Calculated properties

Compound & Space group & Case & Theory & Volume [Å³ per atom] & experimental value \\
\hline
ordered Zr0.5Ti0.5Te2 & P2/m & - & r²SCAN+rVV10 & 29 & - \\
Cd4S3Se & Amm2 & - & DFT (PBE) & 27 & - \\
3C-silicon carbide & F-43m & - & DFT (r2SCAN) & 10 & volume 10.35 Å³/atom (diffraction) \\
ordered GaSb0.5P0.5 & P-4m2 & - & DFT (PBEsol) & 24 & - \\
strontium oxide & P6_3/mmc & - & PBE0 & 17 & SrO (Fm-3m): volume 17.18 Å³/atom (diffraction) \\
α-boron suboxide & - & (0001)-plane biaxial strain: -3% & PET-OMAD-S (machine-learned potential) & 7 & unstrained B6O (R-3m): volume 7.37 Å³/atom (diffraction) \\
TlScS2 & P63/mmc & - & r²SCAN+rVV10 & 23 & - \\
rock-salt CaS & Fm-3m & - & PET-OMat-S (machine-learned potential) & 23 & volume 23.03 Å³/atom (diffraction) \\
magnesium oxide & - & +1.6% strain applied along the [001] axis & PET-OMAD-S (machine-learned potential) & 9 & unstrained MgO (Fm-3m): volume 9.35 Å³/atom (300 K, diffraction) \\
yellow-phase rubidium tin iodide & Pnma & - & r²SCAN+rVV10 & 41 & volume 41.84 Å³/atom (diffraction) \\
strontium fluoride & Pnma & - & DFT (r2SCAN) & 15 & SrF2 (Fm-3m): volume 15.54 Å³/atom (diffraction) \\
Cu2NbOCl4 & C2/m & - & r²SCAN+D4 & 19 & - \\
KZnP & P63/mmc & - & DFT (r2SCAN) & 24 & volume 24.48 Å³/atom (diffraction) \\
Gd4N3H2F & R3m & - & DFT (r2SCAN) & 14 & - \\
elpasolite K2NaFeF6 & - & - & r²SCAN+U & 14 & - \\
BaSbS2F & P2_1 & - & r²SCAN+rVV10 & 26 & - \\
NbRuBi & P4mm & - & r²SCAN+rVV10 & 20 & - \\
Hg3PClF5 & Cm & - & r²SCAN+rVV10 & 18 & - \\
PdIn & Pm-3m & - & DFT (PBEsol) & 17 & - \\
W2Be10C7 & P-3m1 & - & r²SCAN+rVV10 & 8 & - \\
Cu & Fm-3m & at 3 GPa & EAM (force field) & 12 & Cu (Fm-3m) at ambient pressure: volume 11.81 Å³/atom (diffraction) \\
PbNbTe2 & P-6m2 & - & r²SCAN+rVV10 & 29 & - \\
anatase-type zirconia & - & - & PET-OMat-S+D3(BJ) (machine-learned potential) & 14 & ZrO2 (P21/c): volume 11.73 Å³/atom (298 K, diffraction) \\
ThGeO4 & I41/a & - & PBE0 & 13 & ThGeO4 (I41/amd): volume 14.24 Å³/atom (diffraction) \\
PrMg4Pd2Pb & I4/mmm & - & DFT (r2SCAN) & 22 & - \\
BaBeSi3O8 & P3 & - & DFT (r2SCAN) & 14 & - \\
Li2GeSe3 & Cmc2_1 & - & DFT (r2SCAN) & 24 & - \\
Sr2CoSbO6 & C2/m & - & DFT (PBE) & 13 & - \\
ordered LiI0.4Br0.6 & C2/m & - & r²SCAN+D4 & 23 & - \\
SrNiPt & Imma & - & DFT (r2SCAN) & 18 & - \\
K2BaMgAs2 & Pmc21 & - & DFT (r2SCAN) & 31 & - \\
GaInN2 & P-4m2 & - & DFT (PBE) & 14 & - \\